Simulation summary

- AuHfN in Pmmn: r2SCAN meta-GGA small-sphere absorption in water over the 400–700 nm range 20 μm²/μm³, small-sphere absorption in water over the 700–1350 nm range 3.9 μm²/μm³
- orthorhombic Ba₂MgBiSb in No. 36, at 300 K: r²SCAN+rVV10 median mean free path of heat-carrying phonons 29 nm, median speed of heat-carrying phonons 1.4 km/s, median phonon scattering time for heat-carrying modes 17 ps
- trigonal K₂Fe₂Si₂O₇ in No. 162: r2SCAN meta-GGA highest spin moment of any atom 3.670 μB
- tetragonal Tl₂Pb₄La₄Ti₅O₂₁ in No. 83: HSE06 hybrid DFT calculated energy gap 2.32 eV
- orthorhombic RbYMnTe₃ in No. 63: r²SCAN+rVV10 enthalpy of formation -1.31 eV per atom
- Y6C2N in C2/m: r²SCAN+rVV10 spontaneous magnetization 0.056 T, spin polarization ratio at the Fermi level -5 %
- tetragonal Cu₂ZnGeTe₄ in No. 82: HSE06 hybrid DFT calculated minimum direct band gap 0.842 eV
- monoclinic Rb₂PaNp₂Se₆ in No. 12: r²SCAN+rVV10 spontaneous magnetization 0.28 T
- orthorhombic RbKC₂O₂ in No. 63, +3% uniaxial strain along [010], other dimensions held: DD-r²SCANH calculated minimum direct band gap 5.083 eV
- β-HgS: HSE06+D3 mean atomic volume 24.9 A^3/atom; vs experiment: volume 25.05 Å³/atom (diffraction)
- trigonal Mg₃Ag₄Zn₂In₂ in No. 164: r2SCAN meta-GGA real permittivity ε′ at 633 nm -15, imaginary part of the dielectric function at 633 nm 32
- V2GaN in R-3m: r2SCAN meta-GGA bare conduction-electron plasma energy Ep 3.07 eV, lowest principal unscreened plasma frequency 1.50 eV, energy of the lowest-lying plasmon 16.79 eV, plasmonic figure of merit −ε′/ε″ at 633 nm 0.10, αs (opaque sample) 43 %, visible light transmittance of a 10 nm film 26 %
- rhombohedral TiZrCN in No. 160: r2SCAN meta-GGA D(E) averaged from about 0.2 eV below to about 0.2 eV above EF 0.295 states/eV per atom, ⟨vF⟩ 6.756 10⁵ m/s
- tetragonal Ca₃Zn₂Ga in No. 123, +1% biaxial strain in the (100) plane: HSE06 hybrid DFT mean atomic volume 25.6 A^3/atom
- Fr2CuBrCl6 in I4/mmm: r²SCAN+rVV10 shifted to the HSE06 gap RI (long-wavelength limit) 2.50, high-frequency relative permittivity 6.23, Δn (long-wavelength limit) 0.426, refractive-index anisotropy at 589 nm 1.508, direct absorption onset at α = 1 μm⁻¹ 1.43 eV, calculated onset energy in excess of the band gap Eg 0.01 eV
- cubic Cu₆TaNbSe₈ in No. 216, Ni incorporated on the Nb sublattice (Ni(Nb)): r²SCAN with HSE06 band edges zero-phonon line for hole capture in charge state -1 1.31 eV, relaxation energy E_rel (hole capture, initial charge -1) 0.06 eV, peak emission energy Eem for hole capture at charge -1 (if radiative) 1.25 eV, emission bandwidth at room temperature for hole capture by a center of charge -1 0.13 eV
- tetragonal IrCuAl₆ in No. 123: HSE12 D(E) averaged from about 0.4 eV below to about 0.4 eV above EF 0.318 states/eV per atom
- monoclinic GaAlNP in No. 8, neutral N vacancy (V(N)) (site 1 of 3), 36-atom cell, from the pure elements: DFT (PBEsol) formation energy E_f 3.45 eV
- C20H14F4I2N2O4 in P-1: r²SCAN+rVV10 C44 9.4 GPa, C55 7.1 GPa, C66 5.9 GPa, C14 0.8 GPa, C15 0.5 GPa, C16 -0.1 GPa
- W5Ta4 in C2/m: DFT (PBEsol) mean atomic volume 16.4 A^3/atom
- cubic Rb₂HgF₆ in No. 225: PET-MAD-S 1.6 (machine-learned potential) minimum optical phonon frequency ω_min at the Γ point (imaginary modes negative) 74.47 1/cm
- beta-ReCl₄: r²SCAN+rVV10 and HSE06 strongest infrared line wavenumber 371 1/cm, IR intensity of the most intense mode 191 km/mol, total infrared intensity 684 km/mol, wavenumber of the highest-lying longitudinal polar phonon 395 1/cm
- Pb4P2IBr in P2/m: PBEsol+SOC (remark: without LO-TO splitting) highest Γ-point phonon frequency 235 1/cm
- monoclinic Ca₃Au₄Zn₂ in No. 12: r2SCAN meta-GGA DOS at the Fermi level (SOC included) 0.45 per eV per atom